formula, symmetry, theory, result, measured
monoclinic NpTlNaCl5, C2/c, r2SCAN+rVV10 shifted to the HSE06 gap, n_∞ 1.73; electronic contribution to the dielectric constant 2.99; optical constant n at 589 nm 1.76; long-wavelength birefringence 0.047; birefringence Δn at 589 nm 0.049; V_d 34, -
triclinic C4H8MgN2O8S, P-1, r2SCAN+rVV10 shifted to the HSE06 gap, n_∞ 1.66; electronic contribution to the dielectric constant 2.76; optical constant n at 589 nm 1.69; long-wavelength birefringence 0.240; birefringence Δn at 589 nm 0.275; V_d 28, -
triclinic Sr2B2O5, P-1, r2SCAN shifted to the HSE06 gap, n_∞ 1.62; electronic contribution to the dielectric constant 2.63; optical constant n at 589 nm 1.64; long-wavelength birefringence 0.066; birefringence Δn at 589 nm 0.069; V_d 64, -
monoclinic ordered NaInSe0.5S1.5, C2, r2SCAN+rVV10 shifted to the HSE06 gap, n_∞ 2.14; electronic contribution to the dielectric constant 4.59; optical constant n at 589 nm 2.26; long-wavelength birefringence 0.082; birefringence Δn at 589 nm 0.078; V_d 12, -
NaCu3ZrTe4, P-43m, r2SCAN+rVV10 shifted to the HSE06 gap, n_∞ 2.65; electronic contribution to the dielectric constant 7.04; optical constant n at 589 nm 2.95; photon energy hν at the 1 per micron onset of direct absorption 2.80 eV; calculated absorption edge offset above E_g 0.46 eV; photon energy hν at the 10 per micron onset of direct absorption 3.04 eV, -
triclinic Fr4PdP2O8, P-1, r2SCAN shifted to the HSE06 gap, n_∞ 1.68; electronic contribution to the dielectric constant 2.83; optical constant n at 589 nm 1.70; long-wavelength birefringence 0.113; birefringence Δn at 589 nm 0.133; V_d 42, -
orthorhombic CuPbO2Cl, Cmcm, r2SCAN shifted to the HSE06 gap, n_∞ 2.45; electronic contribution to the dielectric constant 6.01; optical constant n at 589 nm 3.02; long-wavelength birefringence 0.619; birefringence Δn at 589 nm 1.301; photon energy hν at the 1 per micron onset of direct absorption 2.03 eV, -
ZnV2O6, Pbcn, r2SCAN shifted to the HSE06 gap, n_∞ 2.55; electronic contribution to the dielectric constant 6.51; optical constant n at 589 nm 2.72; long-wavelength birefringence 0.218; birefringence Δn at 589 nm 0.269; V_d 12, -
tetragonal TiZnN2, I-42d, r2SCAN shifted to the HSE06 gap, n_∞ 2.60; electronic contribution to the dielectric constant 6.78; optical constant n at 589 nm 2.75; long-wavelength birefringence 0.063; birefringence Δn at 589 nm 0.078; V_d 15, -
α-TeO2, P4_12_12, r2SCAN shifted to the HSE06 gap, n_∞ 2.20; electronic contribution to the dielectric constant 4.86; optical constant n at 589 nm 2.29; long-wavelength birefringence 0.116; birefringence Δn at 589 nm 0.126; V_d 20, "refractive index 2.35, electronic permittivity 5.38 (alpha, tetragonal paratellurite, single crystal, along c, 300 K, FT-IR reflectance), size of the birefringence 0.16 (paratellurite, single crystal, at 589 nm)"
orthorhombic ordered KI0.75Cl0.25, Cmmm, r2SCAN+rVV10 shifted to the HSE06 gap, n_∞ 1.69; electronic contribution to the dielectric constant 2.85; optical constant n at 589 nm 1.72; long-wavelength birefringence 0.003; birefringence Δn at 589 nm 0.003; V_d 30, -
cubic TcEuSrH6, F-43m, r2SCAN shifted to the HSE06 gap, n_∞ 2.87; electronic contribution to the dielectric constant 8.26; optical constant n at 589 nm 1.57; photon energy hν at the 1 per micron onset of direct absorption 1.26 eV; calculated absorption edge offset above E_g 0.09 eV; photon energy hν at the 10 per micron onset of direct absorption 1.29 eV, -
hexagonal HfRb2Ge3O9, P6_3/m, r2SCAN shifted to the HSE06 gap, n_∞ 1.69; electronic contribution to the dielectric constant 2.86; optical constant n at 589 nm 1.71; long-wavelength birefringence 0.041; birefringence Δn at 589 nm 0.044; V_d 51, -
C22H27Cl2NPb, C2, r2SCAN+rVV10 shifted to the HSE06 gap, n_∞ 1.77; electronic contribution to the dielectric constant 3.14; optical constant n at 589 nm 1.81; long-wavelength birefringence 0.031; birefringence Δn at 589 nm 0.038; V_d 26, -
trigonal RuCoBaO6, P312, r2SCAN+U shifted to the HSE06 gap, n_∞ 2.96; electronic contribution to the dielectric constant 8.74; optical constant n at 589 nm 2.77; long-wavelength birefringence 0.618; birefringence Δn at 589 nm 0.320; photon energy hν at the 1 per micron onset of direct absorption 1.50 eV, -
monoclinic C6H10N8O8Zn3, P2_1/c, r2SCAN+rVV10 shifted to the HSE06 gap, n_∞ 1.64; electronic contribution to the dielectric constant 2.68; optical constant n at 589 nm 1.65; long-wavelength birefringence 0.209; birefringence Δn at 589 nm 0.219; V_d 54, -
NpI4, C2/c, r2SCAN+rVV10 shifted to the HSE06 gap, n_∞ 2.28; electronic contribution to the dielectric constant 5.21; optical constant n at 589 nm 2.57; long-wavelength birefringence 0.158; birefringence Δn at 589 nm 0.307; photon energy hν at the 1 per micron onset of direct absorption 1.58 eV, -
Ca3Cd4ZnO8, C2/m, r2SCAN shifted to the HSE06 gap, n_∞ 2.06; electronic contribution to the dielectric constant 4.25; optical constant n at 589 nm 2.13; long-wavelength birefringence 0.010; birefringence Δn at 589 nm 0.011; photon energy hν at the 1 per micron onset of direct absorption 3.15 eV, -
trigonal Ta3SBr4Cl3, P3m1, r2SCAN+rVV10 shifted to the HSE06 gap, n_∞ 2.52; electronic contribution to the dielectric constant 6.33; optical constant n at 589 nm 2.20; long-wavelength birefringence 0.391; birefringence Δn at 589 nm 0.312; photon energy hν at the 1 per micron onset of direct absorption 1.71 eV, -
triclinic C27H24FeN2, P1, r2SCAN+rVV10 shifted to the HSE06 gap, n_∞ 1.83; electronic contribution to the dielectric constant 3.34; optical constant n at 589 nm 1.88; long-wavelength birefringence 0.182; birefringence Δn at 589 nm 0.210; V_d 21, -
SrBiO2I, Cmcm, r2SCAN shifted to the HSE06 gap+SOC, n_∞ 2.15; electronic contribution to the dielectric constant 4.61; optical constant n at 589 nm 2.23; long-wavelength birefringence 0.121; birefringence Δn at 589 nm 0.135; V_d 19, -
tetragonal CuCa2O2F2, I4/mmm, r2SCAN shifted to the HSE06 gap, n_∞ 1.99; electronic contribution to the dielectric constant 3.95; optical constant n at 589 nm 2.13; long-wavelength birefringence 0.482; birefringence Δn at 589 nm 0.653; photon energy hν at the 1 per micron onset of direct absorption 3.55 eV, -
Rb2LiPuF6, Fm-3m, r2SCAN shifted to the HSE06 gap, n_∞ 1.49; electronic contribution to the dielectric constant 2.22; optical constant n at 589 nm 1.50; V_d 81; photon energy hν at the 1 per micron onset of direct absorption 4.47 eV; calculated absorption edge offset above E_g 0.42 eV, -
monoclinic CuRbCl3, C2/c, r2SCAN+rVV10 shifted to the HSE06 gap, n_∞ 1.83; electronic contribution to the dielectric constant 3.34; optical constant n at 589 nm 1.92; long-wavelength birefringence 0.144; birefringence Δn at 589 nm 0.211; photon energy hν at the 1 per micron onset of direct absorption 2.72 eV, -
monoclinic ordered SrSe0.75S0.25, P2/c, r2SCAN+rVV10 shifted to the HSE06 gap, n_∞ 2.15; electronic contribution to the dielectric constant 4.63; optical constant n at 589 nm 2.25; long-wavelength birefringence 0.001; birefringence Δn at 589 nm 0.000; V_d 15, -
tetragonal PtCs3H5, P4/mbm, r2SCAN shifted to the HSE06 gap, n_∞ 1.83; electronic contribution to the dielectric constant 3.35; optical constant n at 589 nm 1.89; long-wavelength birefringence 0.023; birefringence Δn at 589 nm 0.018; V_d 18, -
orthorhombic NpAgNaSe3, Cmcm, r2SCAN+rVV10 shifted to the HSE06 gap, n_∞ 2.67; electronic contribution to the dielectric constant 7.13; optical constant n at 589 nm 3.27; long-wavelength birefringence 0.235; birefringence Δn at 589 nm 0.589; photon energy hν at the 1 per micron onset of direct absorption 1.97 eV, -
Cs6MgCl8, Fm-3m, r2SCAN+rVV10 shifted to the HSE06 gap, n_∞ 1.55; electronic contribution to the dielectric constant 2.41; optical constant n at 589 nm 1.57; V_d 49; photon energy hν at the 1 per micron onset of direct absorption 5.58 eV; calculated absorption edge offset above E_g 0.12 eV, -
tetragonal BiAlPt2Zr2, I-42d, r2SCAN shifted to the HSE06 gap, n_∞ 4.10; electronic contribution to the dielectric constant 16.8; optical constant n at 589 nm 5.63; long-wavelength birefringence 0.017; birefringence Δn at 589 nm 0.404; photon energy hν at the 1 per micron onset of direct absorption 1.55 eV, -
rhombohedral TmDy3Li4S8, R-3m, r2SCAN shifted to the HSE06 gap, n_∞ 2.33; electronic contribution to the dielectric constant 5.42; optical constant n at 589 nm 2.45; long-wavelength birefringence 0.097; birefringence Δn at 589 nm 0.119; V_d 15, -
orthorhombic PuZnRbTe3, Cmcm, r2SCAN+rVV10 shifted to the HSE06 gap, n_∞ 2.49; electronic contribution to the dielectric constant 6.22; optical constant n at 589 nm 2.95; long-wavelength birefringence 0.209; birefringence Δn at 589 nm 0.755; photon energy hν at the 1 per micron onset of direct absorption 2.01 eV, -
monoclinic BiLaLi2Se4, P2/m, r2SCAN+rVV10 shifted to the HSE06 gap, n_∞ 2.90; electronic contribution to the dielectric constant 8.42; optical constant n at 589 nm 3.28; long-wavelength birefringence 0.107; birefringence Δn at 589 nm 0.154; photon energy hν at the 1 per micron onset of direct absorption 2.61 eV, -